{"compound": "a-Si0.54Ge0.19B0.15Zn0.12Ox", "method": "r²SCAN+rVV10", "remark": "a learned potential made the glass", "mass density [g/cm3]": 2.792, "modulus of elasticity in tension [GPa]": 53.3, "average cation coordination number": 3.85, "average bond length [Å]": 1.658, "formation energy per atom [eV/atom]": -2.50}
{"compound": "Sr4Pt", "space_group": "P2/m", "method": "HSE06", "frequency of the lowest Γ-point optical mode (negative values denote imaginary frequencies) [cm^-1]": 33.48}
{"compound": "Ir5Mn (100)", "space_group": "P2/m, No. 10", "system": "Mn termination above Ir and, on the other side, Ir termination above Ir, Ir, Ir and Ir", "method": "r2SCAN", "average surface energy [J/m^2]": 2.78, "mean tensile surface stress τ (in-plane average) [N/m]": 2.7}
{"compound": "BiAgCa", "space_group": "P6_3mc, No. 186", "system": "lanthanum substituting for calcium", "method": "HSE06", "ε(1+/0) − Ev [eV]": 0.13, "Ec − ε(1+/0) [eV]": 0.00}
{"compound": "K2LiCrSe4", "space_group": "Fddd", "method": "r²SCAN+rVV10", "principal EFG component Vzz at the Se site [×10²¹ V/m²]": -9.16, "η of the EFG at Se": 0.83}
{"compound": "Au3Zn/gallium nitride (0001) metal-semiconductor junction", "method": "r²SCAN with HSE06 band edges", "remark": "this method failed its lab check", "Ec − EF at the interface [eV]": 0.91, "EF − Ev at the interface [eV]": 2.24}
{"compound": "rhombohedral indium monoselenide", "method": "r²SCAN+rVV10", "hole effective mass mh* in the (001) plane [m0]": 1.6, "c-axis hole mass mh,c [m0]": 0.11, "measured": "hole mass 0.73 m_e (γ, in the basal plane, photoluminescence), hole mass 0.17 m_e (gamma-rhombohedral, along c, quoted measured value from earlier work)"}
{"compound": "PtNb", "space_group": "Amm2, No. 38", "system": "+1% uniaxial strain along [001], other dimensions held", "method": "PET-MAD-S 1.6 (machine-learned potential)", "frequency of the lowest Γ-point optical mode (negative values denote imaginary frequencies) [cm^-1]": 78.70}
{"compound": "Bi2WTi4", "space_group": "I4/mcm, No. 140", "method": "r2SCAN", "ρ [g/cm3]": 8.93, "decomposition energy (negative if stable) [meV/atom]": 73, "cohesive energy of the solid [eV/atom]": 4.61, "DOS(EF) [per eV per atom]": 0.38}
{"compound": "AuOF", "space_group": "R-3, No. 148", "method": "r2SCAN", "Fröhlich coupling constant α for electrons": 1.18, "Eb (electron polaron) [meV]": 51, "electron polaron effective mass [m0]": 2.2, "dimensionless Fröhlich hole–phonon coupling constant": 1.89, "polaron binding energy Ep (holes) [meV]": 82, "polaron-renormalised hole mass [m0]": 6.6}
{"compound": "HfZrSi", "space_group": "P-62m", "method": "r2SCAN", "ε2 at 3 eV excluding the intraband (Drude) term": 9.5, "ε2 at 5 eV excluding the intraband (Drude) term": 8.2}
{"compound": "AlZnCuV", "space_group": "P4mm, No. 99", "method": "r2SCAN", "net spin moment [μB per atom]": 0.00}
{"compound": "Mn4(OH)9F7·H2O", "space_group": "P1, No. 1", "method": "HSE06", "theoretical band gap [eV]": 2.73}
{"compound": "SnInAu3", "space_group": "Pmmn, No. 59", "method": "r2SCAN", "mean E_vac for a set of vacancies [eV]": 0.45}
{"compound": "SnPdAgSe4", "space_group": "Imma, No. 74", "method": "r2SCAN", "ε2 at 0.5 eV excluding the intraband (Drude) term": 13, "ε2 at 0.75 eV excluding the intraband (Drude) term": 17, "ε2 at 1 eV excluding the intraband (Drude) term": 9.9, "ε2 at 1.25 eV excluding the intraband (Drude) term": 11, "ε2 at 1.5 eV excluding the intraband (Drude) term": 12, "ε2 at 2 eV excluding the intraband (Drude) term": 9.5}
{"compound": "GaIn7P8", "space_group": "F-43m, No. 216", "system": "carbon substituting for phosphorus, site 16e at 0.88 0.88 0.88, in the growth that favours it most", "method": "r²SCAN+rVV10 with HSE06 band edges", "energy of defect formation with the Fermi level at the gap centre [eV]": 2.24}
{"compound": "In2TiO5 (indium titanate)", "space_group": "Pnma, No. 62", "system": "titanium-on-indium antisite defect, site 4c at 0.17 0.25 0.74", "method": "r²SCAN with HSE06 band edges", "remark": "further charges may be stable", "E_ZPL (hole capture, initial charge 0) [eV]": 3.06, "lattice reorganization energy λ (h⁺ capture, initial q = 0) [eV]": 0.82, "average phonon energy ⟨ħω⟩ for hole trapping at a defect of charge 0 [meV]": 69, "S (Huang–Rhys, lower bound) for h⁺ capture at q = 0": 11.9, "crossing-point barrier for nonradiative multiphonon hole capture by the center in charge state 0 [eV]": 1.53, "emission maximum assuming radiative hole capture by a center of charge 0 [eV]": 2.24}
{"compound": "Ti2Hf", "space_group": "Cmcm, No. 63", "method": "r2SCAN", "R at λ = 450 nm [%]": 58, "R at λ = 550 nm [%]": 58, "R at λ = 633 nm [%]": 61, "R at λ = 650 nm [%]": 60}
{"compound": "Zr6Co16Si7", "space_group": "Fm-3m", "method": "PBEsol+DMFT at 600 K with a fixed double counting, paramagnetic", "DMFT bandgap Eg in the PM phase [eV]": 0.0, "mass enhancement m*/m from DFT+DMFT": 1.43, "DMFT Sommerfeld coefficient Cel/T per formula unit [mJ/(mol K²)]": 117.3, "highest DMFT-calculated instantaneous local moment along the quantization axis [Bohr magnetons]": 1.42, "maximum persistent local moment μ_loc (one Cartesian component, paramagnetic DMFT) [Bohr magnetons]": 0.30}
{"compound": "Y13Gd3O24", "space_group": "P1, No. 1", "method": "r2SCAN", "C24 [GPa]": 0.0, "C25 [GPa]": 0.0, "C26 [GPa]": -9.2, "C34 [GPa]": 0.0, "C35 [GPa]": 0.0, "C36 [GPa]": 9.3}
{"compound": "ZnEuPH", "space_group": "P6_3mc, No. 186", "method": "r2SCAN", "optical dielectric constant (real part, 633 nm)": 8.1, "imaginary part of the dielectric function at 633 nm": 1.9}
{"compound": "Fm-3m KCl(100) on P63/mmc MoTe2(0001)", "method": "r²SCAN+rVV10", "work of separation [J/m^2]": 0.232, "minimum interfacial distance [Å]": 3.80, "interfacial dipole energy [eV]": -0.236}
{"compound": "InMn", "space_group": "P6/mmm, No. 191", "system": "+2% uniaxial strain along [11-20]", "method": "PBEsol", "net spin moment [μB per atom]": 1.38}
{"compound": "Rh6Fe2B", "space_group": "Fm-3m, No. 225", "method": "r2SCAN", "abs. cross section per particle volume (small sphere in water, 400–700 nm) [μm²/μm³]": 11, "abs. cross section per particle volume (small sphere in water, 700–1350 nm) [μm²/μm³]": 3.1}
{"compound": "AgZnGaSe3", "space_group": "Cm", "method": "r²SCAN+rVV10", "me* [m0]": 0.11}
{"compound": "Hf2C", "space_group": "Fd-3m, No. 227", "method": "PBEsol + spin-orbit coupling", "phonon energy ħω below which 50% of the resistivity ρ(77 K) arises [meV]": 16}
{"compound": "AlCr4Si", "space_group": "P4/mmm, No. 123", "method": "r2SCAN", "normalized volume derivative of the magnetic moment, (V/M)(dM/dV)": 3.53, "bulk modulus of elasticity [GPa]": 94.6}
{"compound": "CrGeSbO6", "space_group": "P42nm", "method": "r²SCAN+U", "maximum atomic magnetic moment μ_max [Bohr magnetons]": 2.42, "saturation magnetization [T]": 0.00, "lowest energy among non-FM spin configurations, referenced to FM [meV per magnetic atom]": -2}
{"compound": "AlYTeO6", "space_group": "P-31c, No. 163", "system": "aluminum-on-yttrium antisite defect, in the growth that favours it most", "method": "r²SCAN with HSE06 band edges", "remark": "further charges may be stable", "energy of defect formation with the Fermi level at the gap centre [eV]": 2.90}
{"compound": "Lu4NO3", "space_group": "Pm-3m, No. 221", "system": "on the lattice of Sc4NO3", "method": "SevenNet-l3i5 (machine-learned potential)", "longitudinal wave velocity of the polycrystalline aggregate [km/s]": 5.977, "polycrystalline transverse sound velocity [km/s]": 2.733, "Debye temperature derived from elastic moduli [K]": 409.2}
{"compound": "ZnHg4S3Se2", "space_group": "R3m, No. 160", "method": "r2SCAN", "volume [Å³/atom]": 26.0}
{"compound": "Rh7Mn9Li7O32", "space_group": "Cm, No. 8", "method": "r²SCAN+U", "K0 [GPa]": 131}